Calculated properties

hexagonal NiAs(10-10) on TiSi2(111) (Fddd)
functional: r2SCAN+rVV10
ideal work of separation (W_sep): 1.87 J/m^2
shortest distance across the interface: 2.22 Å
contact potential difference (CPD): 0.46 eV

MgTi4GaN2 in P-6m2
functional: r2SCAN
(ρλ)_max (worst transport axis): 37.0 ×10⁻¹⁶ Ω m²

Ti6Ge5 in Ibam, No. 72
functional: r2SCAN
remark: metallic, and in good metals electrons carry most of the heat
electronic thermal conductivity κe at 300 K estimated using the Wiedemann-Franz law: 4.2 W/mK
Pugh's ratio B/G: 1.50
longitudinal speed of sound: 6.51 km s⁻¹
shear sound velocity: 3.87 km s⁻¹
Debye velocity: 4.29 km s⁻¹
Debye characteristic temperature: 508 K
amorphous limit of the lattice thermal conductivity: 1.3 W/mK

magnesium sulfide in R3m, No. 160, Fe_Mg, site 3a at 0 0 0, in the growth that favours it most
functional: r2SCAN with HSE06 band edges
defect formation energy at the valence band maximum (q = +1): -1.39 eV
defect formation energy at the valence band maximum (q = 0): 0.41 eV
defect formation energy at the valence band maximum (q = -1): 4.46 eV

C17H10AgF5N4O2 in P-1, No. 2, V_N, site 2i at 0.32 0.88 0.52, in equilibrium with the phases into which the crystal would decompose
functional: r2SCAN+rVV10 with HSE06 band edges
defect formation energy at the valence band maximum (q = -1): 2.73 eV

Ag8In2Ga in C2/m, No. 12
functional: r2SCAN
(ρλ)_max (worst transport axis): 11.9 ×10⁻¹⁶ Ω m²

ruthenium sesquisilicide in I4/mmm, No. 139
functional: LDA
cell volume per atom: 12.6 A^3/atom
observed: Ru2Si3 (P-4c2): volume = 13.47 Å³/atom (diffraction)

Mg2CdTe3 in Cc, No. 9
functional: TM
calculated bandgap energy: 2.15 eV

m-hafnium oxide
functional: revTPSS
formation enthalpy: -3.53 eV per atom
observed: formation enthalpy = -1144.7 kJ/mol (monoclinic, 298 K)

NdB in Cmcm, No. 63
functional: r2SCAN
bulk modulus B: 58 GPa

CaCo2SiSn in I4mm, No. 107
functional: PBEsol
lowest zone-center optical phonon frequency (negative if imaginary): 141.7 cm-1

La3Y13O24 in C2, No. 5, at 600 K
functional: r2SCAN
median free path ℓ of the phonons that carry heat: 49 nm
median heat-carrier speed: 3.2 km s⁻¹
median heat-carrier lifetime: 13 ps

BiAuCl6 in P-1, No. 2
functional: r2SCAN+rVV10
energy above hull (E_hull): 0.0 meV atom⁻¹
atomisation energy per atom: 2.66 eV per atom
crystallographic density Dx: 4.86 g cm⁻³
energy of formation including the spin-orbit interaction: -0.830 eV per atom

cubic NaCl(100) on a tetragonal AlInP2(100) [zincblende (110)] substrate, fit 2
functional: r2SCAN+rVV10 with HSE06 band edges
ΔEv (NaCl relative to AlInP2): -3.32 eV
ΔEc (NaCl relative to AlInP2): 1.18 eV

Ni3Rh in C2/m, No. 12
functional: r2SCAN with spin–orbit coupling
anisotropy constant K: 0.48 MJ/m³
anisotropy energy E_ani: 0.035 meV per magnetic atom
μ₀H_a: 1.5 T
magnetic hardness parameter κ: 0.97
BH_max limit: 128 kJ/m³
spin magnetization: 0.80 T

β1-trinickel silicide, +2% uniaxial strain along [110]
functional: LDA
density of states N(E) averaged over approximately EF ± 0.2 eV: 0.530 states/eV per atom
mean magnitude of the group velocity on the Fermi surface: 1.561 10⁵ m/s
E_strained − E_unstrained: 3.886 meV atom⁻¹
stress along the uniaxial loading direction (positive for tension): 5.976 GPa